DFT results

Q: What does DFT (r2SCAN) give for V$_2$Ni$_9$Sb (P4/mmm)?
A: The energy above the convex hull is 49 meV per atom, the cohesive energy is 4.62 eV atom⁻¹, the DOS at E$_F$ is 0.82 per eV per atom, the bare electronic specific heat coefficient γ is 23.2 mJ/(mol K²), the density is 9.05 g/cc and the spin-orbit-corrected formation energy per atom is -0.142 eV atom⁻¹.

Task: estimate the DFT (r2SCAN) result for NbRuPd (C2/m).
Answer: energy above the convex hull 77 meV per atom, cohesive energy 5.89 eV atom⁻¹, DOS at E$_F$ 0.52 per eV per atom, bare electronic specific heat coefficient γ 3.69 mJ/(mol K²) and density 10.81 g/cc

Experimentally, AgSbTe2 (Fm-3m) has a Grüneisen parameter of 2.05 and a standard entropy of 204.6 J/(mol K) (298 K, EMF). Experimentally, AgSbTe2 (disordered rock salt, Fm-3m) has a heat capacity of 105 J/(mol K) (ceramic, 295 K, differential scanning calorimetry).
Q: What does DFT-PBEsol give for L11 silver antimony telluride (AgSbTe2)?
A: The lowest optical phonon frequency at Γ (imaginary shown as negative) is 74.80 cm⁻¹, the average linear CTE at room temperature is 19.34 ×10⁻⁶ K⁻¹, the Grüneisen parameter at room temperature is 2.318, the heat capacity C$_p$ at room temperature is 103.08 J/(mol K) and the 298.15 K entropy is 197.16 J/(mol K).

Task: estimate the DFT (r2SCAN) result for VIrAl$_2$ (Fm-3m).
Answer: energy above the convex hull 0.0 meV per atom, cohesive energy 5.51 eV atom⁻¹, DOS at E$_F$ 0.36 per eV per atom, bare electronic specific heat coefficient γ 3.44 mJ/(mol K²), density 8.83 g/cc and spin-orbit-corrected formation energy per atom -0.754 eV atom⁻¹

Task: estimate the r²SCAN+rVV10 result for AsP$_3$ (Pm).
Answer: heat capacity at 50 K and constant volume 17.6 J/(mol K), heat capacity at 100 K and constant volume 46.8 J/(mol K), heat capacity at 200 K and constant volume 78.0 J/(mol K), heat capacity at 298 K and constant volume 88.8 J/(mol K), heat capacity at 600 K and constant volume 96.8 J/(mol K) and heat capacity at 1000 K and constant volume 98.8 J/(mol K)

Task: estimate the DFT (r2SCAN) result for Fe$_{0.66}$Zr$_{0.17}$Ga$_{0.1}$Mo$_{0.07}$ metallic glass (remark: a learned potential made the glass).
Answer: vibrational entropy S$_{vib}$ at room temperature 3.90 k_B per atom and ZPVE 32.8 meV per atom

Task: estimate the PBEsol+DMFT result for PdAuAgSn$_2$ (P3m1).
Answer: γ$_{el}$ 3.475 mJ/(mol K²)

When Ag2CO3 (P21/m) at ambient pressure is measured, the heat capacity is 112.3 J/(mol K) (298.15 K, evaluated compilation). When Ag2CO3 (monoclinic, P21/m) at ambient pressure is measured, the standard entropy is 167 J/(mol K) (298 K).
Q: What does DFT (r2SCAN) give for monoclinic silver carbonate (Ag2CO3) (at 8 GPa)?
A: The lowest optical phonon frequency at Γ (imaginary shown as negative) is 25.69 cm⁻¹, the average linear CTE at room temperature is 11.89 ×10⁻⁶ K⁻¹, the Grüneisen parameter at room temperature is 1.446, the heat capacity C$_p$ at room temperature is 106.62 J/(mol K) and the 298.15 K entropy is 147.24 J/(mol K).

When Rh3Al (phase not stated) is measured, the density is 10.089 g/cm³ (X-ray).
Q: What does DFT (r2SCAN) give for Rh$_3$Al (P6$_3$/mmc)?
A: The energy above the convex hull is 82 meV per atom, the cohesive energy is 5.48 eV atom⁻¹, the DOS at E$_F$ is 0.70 per eV per atom, the bare electronic specific heat coefficient γ is 6.60 mJ/(mol K²) and the density is 10.19 g/cc.

Task: estimate the DFT (r2SCAN) result for La$_2$Rh$_5$GaB$_2$ (P4/mbm).
Answer: energy above the convex hull 101 meV per atom, cohesive energy 5.72 eV atom⁻¹, DOS at E$_F$ 0.35 per eV per atom, bare electronic specific heat coefficient γ 8.3 mJ/(mol K²) and density 9.65 g/cc

Q: What does a learned potential, quasi-harmonic to first order, at constant pressure, without any electrons' part, on a structure that the potential relaxed and DFT didn't give for spinel nickel germanate (Ni2GeO4)?
A: The MLIP-predicted specific heat at constant pressure at room temperature is 128.8 J/(mol K).

Task: estimate the DFT (r2SCAN) result for ordered CaS$_{0.8}$Se$_{0.2}$ (I4/mmm).
Answer: lowest optical phonon frequency at Γ (imaginary shown as negative) 67.97 cm⁻¹, average linear CTE at room temperature 12.97 ×10⁻⁶ K⁻¹, Grüneisen parameter at room temperature 1.427, heat capacity C$_p$ at room temperature 47.08 J/(mol K) and 298.15 K entropy 59.60 J/(mol K)

Q: What does DFT (r2SCAN) give for Ag$_2$Au$_3$Ga (C2/c)?
A: The energy above the convex hull is 22 meV per atom, the cohesive energy is 3.24 eV atom⁻¹, the DOS at E$_F$ is 0.28 per eV per atom, the bare electronic specific heat coefficient γ is 3.96 mJ/(mol K²), the density is 13.98 g/cc and the spin-orbit-corrected formation energy per atom is -0.105 eV atom⁻¹.

Task: estimate the DFT (r2SCAN) result for RhAuIn$_2$ (P4/mmm).
Answer: energy above the convex hull 104 meV per atom, cohesive energy 3.71 eV atom⁻¹, DOS at E$_F$ 0.47 per eV per atom, bare electronic specific heat coefficient γ 4.44 mJ/(mol K²), density 12.15 g/cc and spin-orbit-corrected formation energy per atom -0.293 eV atom⁻¹

Q: What does DFT (r2SCAN) give for Y$_2$ScIn (P4/mmm)?
A: The energy above the convex hull is 42 meV per atom, the cohesive energy is 4.00 eV atom⁻¹, the DOS at E$_F$ is 0.78 per eV per atom, the bare electronic specific heat coefficient γ is 7.32 mJ/(mol K²) and the density is 5.17 g/cc.

Q: What does PBEsol+DMFT give for Li$_2$MoBr$_6$ (R-3)?
A: The γ$_{el}$ is 100.80 mJ/(mol K²).

Q: What does PBEsol+DMFT give for MnFe$_3$Si$_4$ (R3)?
A: The γ$_{el}$ is 27.664 mJ/(mol K²).

Q: What does DFT (r2SCAN) give for actinium oxychloride (AcOCl) (P4/nmm)?
A: The heat capacity at 50 K and constant volume is 21.0 J/(mol K), the heat capacity at 100 K and constant volume is 42.3 J/(mol K), the heat capacity at 200 K and constant volume is 60.6 J/(mol K), the heat capacity at 298 K and constant volume is 67.5 J/(mol K), the heat capacity at 600 K and constant volume is 72.9 J/(mol K) and the heat capacity at 1000 K and constant volume is 74.1 J/(mol K).

Task: estimate the PBEsol+DMFT result for Ti$_2$TaSn (P4$_2$/mmc).
Answer: γ$_{el}$ 23.076 mJ/(mol K²)

Q: What does PBEsol+DMFT give for CaFeSi$_2$ (Cmcm)?
A: The γ$_{el}$ is 12.616 mJ/(mol K²).

Q: What does DFT-PBEsol give for ordered In$_{0.5}$Al$_{0.5}$P$_{0.5}$As$_{0.5}$ (P222$_1$)?
A: The lowest optical phonon frequency at Γ (imaginary shown as negative) is 56.72 cm⁻¹, the average linear CTE at room temperature is 3.639 ×10⁻⁶ K⁻¹, the Grüneisen parameter at room temperature is 0.493, the heat capacity C$_p$ at room temperature is 44.78 J/(mol K) and the 298.15 K entropy is 60.44 J/(mol K).

Q: What does DFT (r2SCAN) give for Gd$_2$SCl$_4$ (C2/c)?
A: The heat capacity at 50 K and constant volume is 57.4 J/(mol K), the heat capacity at 100 K and constant volume is 114.8 J/(mol K), the heat capacity at 200 K and constant volume is 154.0 J/(mol K), the heat capacity at 298 K and constant volume is 164.5 J/(mol K), the heat capacity at 600 K and constant volume is 172.2 J/(mol K) and the heat capacity at 1000 K and constant volume is 173.6 J/(mol K).

Q: What does r²SCAN+U give for Bi$_6$CoO$_8$(SO$_4$)$_2$ (C2)?
A: The 50 K vibrational entropy is 90 J/(mol K), the 100 K vibrational entropy is 228 J/(mol K), the 200 K vibrational entropy is 450 J/(mol K), the 298 K vibrational entropy is 625 J/(mol K), the 600 K vibrational entropy is 990 J/(mol K) and the 1000 K vibrational entropy is 1290 J/(mol K).

Task: estimate the PBEsol+DMFT result for Nb$_3$W$_6$Ta$_2$Mo (Immm).
Answer: γ$_{el}$ 14.32 mJ/(mol K²)